Values from experiment

Researchers measured Ge (Fd-3m, 8 atoms per cell, 298 K) and found that its volume of the unit cell is 180 Å³, or 22.50 Å³ per atom.
When HfV2 (Fd-3m, Z = 8, diffraction) is measured, the volume of the unit cell is 404.9 Å³, or 16.87 Å³ per atom.
Researchers measured Nb4Co4Si7 (Co4Zr4Ge7 type, I4/mmm, Z = 4) and found that its volume of the unit cell is 785.4 Å³, or 13.09 Å³ per atom.
When OsSe2 (pyrite type, Pa-3, Z = 4) is measured, the volume of the unit cell is 210.1 Å³, or 17.51 Å³ per atom.
When NbC (fcc, Fm-3m, Z = 4) is measured, the volume of the unit cell is 89.09 Å³, or 11.14 Å³ per atom.
When H3Ir(CN)6 (trigonal, P-31m, 16 atoms per cell) is measured, the volume of the unit cell is 221.7 Å³, or 13.86 Å³ per atom.
When Pb5(PO4)3Cl (apatite, P63/m, Z = 2) is measured, the volume of the unit cell is 634.4 Å³, or 15.10 Å³ per atom.
Researchers measured Gd3Sc2Ga3O12 (cubic garnet, Ia-3d, 160 atoms per cell, 300 K, powder XRD) and found that its volume of the unit cell is 1988 Å³, or 12.42 Å³ per atom.
When Ta2N (P-31m, Z = 3) is measured, the volume of the unit cell is 119 Å³, or 13.22 Å³ per atom.
When K3LaTe2O9 (P63/mmc, Z = 2, 153 K, diffraction) is measured, the volume of the unit cell is 477.6 Å³, or 15.92 Å³ per atom.
When CoH6C4O6 (P21/c, 34 atoms per cell, 298 K, diffraction) is measured, the volume of the unit cell is 340.3 Å³, or 10.01 Å³ per atom.
Researchers measured ScN (Fm-3m, 8 atoms per cell, diffraction) and found that its volume of the unit cell is 87.53 Å³, or 10.94 Å³ per atom.
When NaTaO3 (E2_1 (perovskite type), Pm-3m, 5 atoms per cell, listed as cubic, diffraction) is measured, the volume of the unit cell is 58.86 Å³, or 11.77 Å³ per atom.
Researchers measured H5C2N (P21/c, 32 atoms per cell, 293 K, diffraction) and found that its volume of the unit cell is 256.7 Å³, or 8.02 Å³ per atom.
When PdSb2 (C2 (pyrite type), Pa-3, Z = 4) is measured, the volume of the unit cell is 267.1 Å³, or 22.26 Å³ per atom.
When Ge3Rh5 (Pbam, 16 atoms per cell, cell quoted from ICSD 42776) is measured, the volume of the unit cell is 221.5 Å³, or 13.84 Å³ per atom.
When SiO2 (P42/mnm, Z = 2, single crystal, 297 K, single-crystal X-ray diffraction) is measured, the volume of the unit cell is 46.51 Å³, or 7.75 Å³ per atom.
Researchers measured HgPtF6 (LiSbF6 type, R-3, hexagonal axes, Z = 3, powder) and found that its volume of the unit cell is 337.5 Å³, or 14.06 Å³ per atom.
Researchers measured PuS (NaCl type, Fm-3m, Z = 4, 298 K) and found that its volume of the unit cell is 170.1 Å³, or 21.27 Å³ per atom.
Researchers measured Y2C (anti-CdCl2 type, R-3m, hexagonal axes, 9 atoms per cell) and found that its volume of the unit cell is 203.5 Å³, or 22.61 Å³ per atom.
When YVO4 (zircon type, I41/amd, Z = 4, X-ray diffraction) is measured, the volume of the unit cell is 318.9 Å³, or 13.29 Å³ per atom.
When Pr2Fe14B (P42/mnm, Z = 4, diffraction) is measured, the volume of the unit cell is 946.1 Å³, or 13.91 Å³ per atom.
When WC (hexagonal, P-6m2, 2 atoms per cell) is measured, the volume of the unit cell is 20.76 Å³, or 10.38 Å³ per atom.
When Sr3ZnCoO6 (K4CdCl6 type, R-3c, hexagonal axes, 66 atoms per cell) is measured, the volume of the unit cell is 860.3 Å³, or 13.04 Å³ per atom.
Researchers measured MnYb2S4 (spinel, Fd-3m, Z = 8) and found that its volume of the unit cell is 1313 Å³, or 23.44 Å³ per atom.
Researchers measured CuSiO3(H2O) (dioptase, R-3, hexagonal axes, 144 atoms per cell, single crystal, X-ray diffraction) and found that its volume of the unit cell is 1429 Å³, or 9.92 Å³ per atom.
Researchers measured MgSiAs2 (I-42d, Z = 4) and found that its volume of the unit cell is 370 Å³, or 23.12 Å³ per atom.
When PuMn2 (Fd-3m, 24 atoms per cell, diffraction) is measured, the volume of the unit cell is 387.4 Å³, or 16.14 Å³ per atom.
Researchers measured MgB2 (AlB2 type, P6/mmm, 3 atoms per cell) and found that its volume of the unit cell is 29.01 Å³, or 9.67 Å³ per atom.
When FeCo (Pm-3m, 2 atoms per cell) is measured, the volume of the unit cell is 23.3 Å³, or 11.65 Å³ per atom.
Researchers measured FeP4 (C2/c, 40 atoms per cell, diffraction) and found that its volume of the unit cell is 582.1 Å³, or 14.55 Å³ per atom.
When NaHg (Cmcm, 16 atoms per cell, diffraction) is measured, the volume of the unit cell is 404.2 Å³, or 25.26 Å³ per atom.